First-principles data

At the r²SCAN+U level, NiTl2AsF6 (No. 2) shows a computed direct gap Eg^dir of 1.47 eV and a computed SOC-corrected band gap of 1.21 eV.
According to r²SCAN+rVV10, the (001) surface of CH3NH3AsO2·H2O (P21) (ending in H over 2 H (out of 3 H) and C and, on the other side, ending in H (out of 3 H) over O) has an avg. surface energy γs of 0.22 J m-2 and an isotropic part of the mean tensile surface stress of 0.0 N/m.
According to r²SCAN+rVV10, La2Cl3 (No. 12) has an electron effective mass at 15° from c* of 1.5 m₀, an effective mass of electrons along the crystallographic b axis of 2.2 m₀ and an electron mass 15° off the a-axis of 6.3 m₀.
According to HSE06 hybrid DFT, V2CsO5 (No. 14) has a computed direct gap Eg^dir of 3.27 eV.
According to r²SCAN with the coupling to phonons, Hf3BN2 (No. 63) has a Sommerfeld constant γ from r2SCAN of 6.00 mJ/(mol K²).
As measured, TiSe (P63/mmc) has a volume of 17.06 Å³/atom (diffraction). According to PET-OMat-S (machine-learned potential), TiSe (No. 187) has a mean atomic volume of 17.3 Å³/atom.
At the HSE06 hybrid DFT level, a gallium-site vacancy complexed with a substitutional aluminum impurity at the gallium site (VGa–AlGa) in β-Ga2O3 (remark: Al_Ga–v_Ga(+1) can rearrange into a lower defect; Al_Ga–v_Ga can rearrange into a lower defect; another spin is within 0.1 eV) shows a magnetic moment (q = +1) of 2 μB.
According to r2SCAN meta-GGA, Ge2As2O (No. 36) has a harmonic average of the effective mass of holes over crystal directions of 0.567 m₀.